PET-OMat-S (machine-learned potential) run on InNiBa (P-6m2) finished: volume = 29.4 Å³/atom
r²SCAN+rVV10 run on Rb2Pb3Cl8 (C2/m) finished: volume = 35.9 Å³/atom
r²SCAN run on TlEuW2O8 (C2/c) finished: volume = 13.7 Å³/atom
B3LYP run on Pt7IrO15F (P31) finished: volume = 10.2 Å³/atom
DFT-LDA run on InB3As4 (R3m), at a pressure of 10 GPa finished: volume = 14.6 Å³/atom
r²SCAN run on Au4Cu (R-3m) finished: volume = 16.5 Å³/atom
r²SCAN run on lithium oxybromide (P63/mmc) finished: volume = 15.8 Å³/atom; vs experimental value: Li3OBr (Pm-3m): volume 13.35 Å³/atom (diffraction)
r²SCAN run on AuBi15Lu16O48 (P1) finished: volume = 15.2 Å³/atom
r²SCAN run on CuF2 (C2/m) finished: volume = 11.2 Å³/atom; vs experimental value: CuF2 (P21/c): volume 11.57 Å³/atom (diffraction)
r²SCAN run on Pd8Pt2Rh (C2/m) finished: volume = 14.9 Å³/atom
r²SCAN run on FeW2B2 (P4/mbm) finished: volume = 10.5 Å³/atom
r²SCAN run on Cu3Au-type PtNi3 finished: volume = 11.9 Å³/atom